First-principles data

Q: What does r²SCAN+U give for the (0001) facet of trigonal U2O3 [P-3m1, no. 164] (on: cation)?
A: The adsorption energy of CO on a metal or metalloid ion is -0.59 eV.

Q: What does r²SCAN+U give for triclinic Co2As2O7 [P1, no. 1]?
A: The net magnetic moment is 0.00 μB per atom.

Experiment gives EuPO4 (P21/c) a shear modulus of 63 GPa (monazite) and a Young's modulus of 162 GPa (polycrystal).
Q: What does r²SCAN+D4 give for monoclinic EuPO4 [P21/c, no. 14]?
A: The isotropic shear modulus is 61.7 GPa, the isotropic Young's modulus is 158 GPa, the isotropic Poisson's ratio is 0.282, the elastic constant C11 is 252 GPa, the elastic constant C12 is 65.5 GPa and the elastic constant C13 is 71.1 GPa.

Q: What does r2SCAN meta-GGA give for the (102) surface of SrCu2Ga8 [I4/mmm]?
A: The work function is 3.82 eV.

Q: What does r²SCAN+rVV10 give for orthorhombic CaB2C2 [Cmce, no. 64]?
A: The density is 2.55 g/cm³, the energy above competing phases is 49 meV/atom and the cohesive energy is 6.44 eV/atom.

Q: What does r²SCAN+rVV10 give for P42/mnm RuO2(100) on Fm-3m Cu(100), fit 4?
A: The work of separation is 1.96 J/m², the shortest distance across is 1.94 Å and the contact potential is 1.17 eV.

Task: estimate the DFT (PBEsol) result for orthorhombic Ta2HfGe2Si4 [C222, no. 21].
Answer: lowest optical phonon at the zone centre (negative if imaginary) 86.00 cm⁻¹, electron-phonon coupling constant λ 0.246 and electrons' mean free path at 300 K 16.30 nm

Task: estimate the r²SCAN shifted to the HSE06 gap result for orthorhombic SnZnCs2 [Cmcm, no. 63].
Answer: refractive index at long wavelengths 3.02, electronic permittivity 9.12, refractive index at 589 nm 3.66, birefringence at long wavelengths 0.680, birefringence at 589 nm 1.177 and onset of direct absorption at 1 per μm 1.13 eV

Q: What does r²SCAN+D3(BJ) give for rhombohedral AsN9 [R-3, no. 148]?
A: The mean electron effective mass is 6.32 electron masses.

Q: What does r²SCAN + spin-orbit coupling give for electrons in Ti3Sn2O10 [Cmm2]?
A: The Seebeck coefficient at 600 K (doping 1e+18 per cm³) is -615 μV/K, the Seebeck coefficient at 600 K (doping 1e+19 per cm³) is -418 μV/K, the Seebeck coefficient at 600 K (doping 1e+20 per cm³) is -228 μV/K and the Seebeck coefficient at 600 K (doping 1e+21 per cm³) is -92 μV/K.

Task: estimate the r²SCAN with HSE06 band edges result for berlinite (AlPO4) [P3121, no. 152] (remark: only lower bounds).
Answer: p type limit above valence band 0.60 eV

Q: What does r²SCAN+rVV10 give for orthorhombic MgAgNa2Br5 [Cmc21, no. 36]?
A: The nearest neighbours (Ag–Br) is 2.59 Å, the nearest neighbours (Mg–Br) is 2.64 Å and the nearest neighbours (Na–Br) is 2.91 Å.

Q: What does r2SCAN meta-GGA give for orthorhombic KCN [Pmmn, no. 59]?
A: The hole mass (along c) is 2.7 m_e, the hole mass (along b) is 4.6 m_e and the hole mass (along a) is 5.9 m_e.

Task: estimate the r2SCAN meta-GGA result for tetragonal Al2GaTi5 [I4/mmm, no. 139].
Answer: interband ε2 (0.5 eV) 63, interband ε2 (0.75 eV) 54, interband ε2 (1 eV) 51, interband ε2 (1.25 eV) 31, interband ε2 (1.5 eV) 27 and interband ε2 (2 eV) 17

Q: What does r2SCAN meta-GGA give for orthorhombic In5Cu2Sr [Immm, no. 71]?
A: The colour CIELAB (L*) is 88, the colour CIELAB (a*) is -1, the colour CIELAB (b*) is 4 and the colour CIELAB (C*) is 4.

Q: What does r²SCAN+rVV10 give for monoclinic RuTl3Cl7 [Cm, no. 8]?
A: The mean Bader charge (Tl) is 0.77 e, the mean Bader charge (Ru) is 1.39 e and the mean Bader charge (Cl) is -0.53 e.